Calculated properties

rhombohedral Sr<sub>2</sub>NH (space group R-3m, no. 166) / PET-OMAD-S (machine-learned potential) (remark: without LO-TO splitting) / highest optical phonon frequency at Γ: 715 cm⁻¹
Ti2O3(CNO)2 (space group P-1) / r²SCAN, of the electrons alone, at long wavelengths / n<sub>max</sub> − n<sub>min</sub>: 0.422 / refractive index n: 2.185
Co3Mo2Br12 (space group P31m) / r²SCAN+U+rVV10 / magnetic moment per atom: 0.53 μ_B/atom
BaCu2Cd(CN)6 (space group C2/m) / r2SCAN meta-GGA / ρ: 2.80 g/cm3 / E<sub>compound</sub> − E<sub>competing</sub> phases: 327 meV atom⁻¹ / atomization energy per atom: 5.25 eV/atom
β-ScO(OH) / r2SCAN meta-GGA (remark: without LO-TO splitting) / highest optical phonon frequency at Γ: 3129 cm⁻¹
TiVO4 (space group I-4m2), +3.6% biaxial strain in the (001) plane, other dimensions held / r2SCAN meta-GGA / near-Fermi-level density of states (DOS, window half-width ≈ 0.2 eV): 0.602 states/eV per atom / degree of spin polarisation around E<sub>F</sub>: 100 % / largest local spin magnetic moment μ<sub>spin</sub>: 0.892 μ_B
hexagonal ScCo<sub>3</sub>B<sub>2</sub> (space group P6/mmm, no. 191) / r2SCAN meta-GGA / ρ: 6.67 g/cm3 / E<sub>compound</sub> − E<sub>competing</sub> phases: 7 meV atom⁻¹ / atomization energy per atom: 5.56 eV/atom / total DOS at the Fermi energy: 0.33 per eV per atom
NaYPb (space group P63/mmc) / r2SCAN meta-GGA / magnetic moment per atom: 0.00 μ_B/atom
Ca2Fe2O5 (space group P21/m) / r²SCAN+U / magnetic moment per atom: 0.00 μ_B/atom
theta-Al2Cu (space group I4/mcm), at 1.5 GPa / PET-OMAD-S (machine-learned potential) / arithmetic mean of the Voigt and Reuss shear moduli: 37.23 GPa / E<sub>Hill</sub>: 100.2 GPa / elastic stiffness constant C<sub>11</sub>: 159.8 GPa / elastic stiffness constant C<sub>12</sub>: 83.97 GPa / elastic stiffness constant C<sub>13</sub>: 81.56 GPa / elastic stiffness constant C<sub>33</sub>: 165.6 GPa; vs experiment: Al2Cu (I4/mcm) at ambient pressure: shear modulus 41.4 GPa (4.2 K, ultrasonic pulse-echo); Al2Cu (body-centred tetragonal, I4/mcm) at ambient pressure: Young's modulus 105 GPa
tetragonal Sr<sub>2</sub>MgMn<sub>2</sub>As<sub>2</sub>O<sub>2</sub> (space group I4/mmm, no. 139) / r2SCAN meta-GGA / ρ: 5.12 g/cm3 / E<sub>compound</sub> − E<sub>competing</sub> phases: -8 meV atom⁻¹ / atomization energy per atom: 4.42 eV/atom
monoclinic Na<sub>2</sub>ZrS<sub>3</sub> (space group C2/m, no. 12) / rev-vdW-DF2 / average volume per atom: 20.8 Å^3/atom